Simulation summary

r2SCAN meta-GGA gives the (101) surface of W2Rh3Zn (P4/mmm) (ending in WRh over RhZn) a tensile surface stress averaged over directions of 2.9 N/m. r²SCAN shifted to the HSE06 gap predicts that Sr2NF (I41/amd) has a theoretical onset above band gap of 0.36 eV, an onset of direct absorption at 10 per μm of 2.69 eV, a direct absorption at 589 nm of 0.00 per μm and an efficiency of an ideal solar cell 0.5 μm thick by direct absorption of 12.7 %. DFT (PBEsol) predicts that F substituting for O in SrRuTeO6 (P312) (1 in 18) has a net spin moment of the cell of 5 μB and a largest spin moment on one atom of 1.086 μB. In the lab, MgGeO3 (Pbca) shows a static permittivity of 6.8 (polycrystal, microwave dielectric measurement). r2SCAN meta-GGA predicts that post-perovskite MgGeO3 has a mean electronic permittivity of 3.60, a mean static permittivity of 21.1, a mean polar phonon of 76 meV and a mean phonon of 51 meV. r2SCAN meta-GGA predicts that La4ZnGe3 (Pmm2, orthorhombic) has an electrons per atom (filled shells, Ge 4s) of 1.4, a band centre from the Fermi level (filled shells, Ge 4s) of -8.29 eV, an electrons per atom (filled shells, Ge 4p) of 2.9 and a band centre from the Fermi level (filled shells, Ge 4p) of -2.22 eV. r2SCAN meta-GGA gives Au5Ga4 (I4/m) an absorption of a small sphere in water (400 to 700 nm) of 15 μm²/μm³ and an absorption of a small sphere in water (700 to 1350 nm) of 3.8 μm²/μm³. HSE06 hybrid DFT predicts that K3Cr(CN)6 (P21/c, monoclinic) has a theoretical band gap of 4.63 eV. r2SCAN meta-GGA gives Y4Ir5 (P63/mmc) a volume of 21.1 Å³/atom.